zinc-blende BP (space group F-43m), at 8 GPa
functional: DFT (LDA)
orientationally averaged effective hole mass (harmonic average): 0.285 m_0

ScGa4Al3N8 (space group Pm, no. 6), uniaxially strained by -3% along [100], zero transverse strain
functional: DFT-PBEsol
orientationally averaged effective hole mass (harmonic average): 0.705 m_0
strain energy Es: 10.64 meV per atom
uniaxial normal stress (compression negative): -9.915 GPa

zincblende GaAs, at 2 GPa
functional: DFT-PBEsol
orientationally averaged effective hole mass (harmonic average): 0.089 m_0
G_VRH: 44.29 GPa
VRH Young's modulus: 111.9 GPa
stiffness matrix element C11: 119.0 GPa
stiffness matrix element C12: 58.62 GPa
experiment: GaAs (F-43m) at ambient pressure: hole mass 0.48 m_e (density-of-states), shear modulus 46.6 GPa, Young's modulus 116 GPa; GaAs (cubic, F-43m) at ambient pressure: C12 53.8 GPa (single crystal); GaAs (zincblende, F-43m) at ambient pressure: C11 119 GPa (300 K, recommended value)

Lu3NbO7 (space group Cmcm, no. 63)
functional: revTPSS
orientationally averaged effective hole mass (harmonic average): 2.126 m_0

Sc2InAlN4 (space group R3m, no. 160)
functional: DFT (LDA)
orientationally averaged effective hole mass (harmonic average): 0.628 m_0

ScY2GaN4 (space group R-3m, no. 166)
functional: DFT (LDA)
orientationally averaged effective hole mass (harmonic average): 0.573 m_0

smithsonite (ZnCO3) (space group R-3c, no. 167)
functional: PW91
orientationally averaged effective hole mass (harmonic average): 1.695 m_0

ScAlN2 (space group P4/mmm, no. 123), strained +4.5% in shear between [100] and [001]
functional: vdW-DF-C09
orientationally averaged effective hole mass (harmonic average): 0.319 m_0
strain energy Es: 12.90 meV per atom
shear stress σs: 9.162 GPa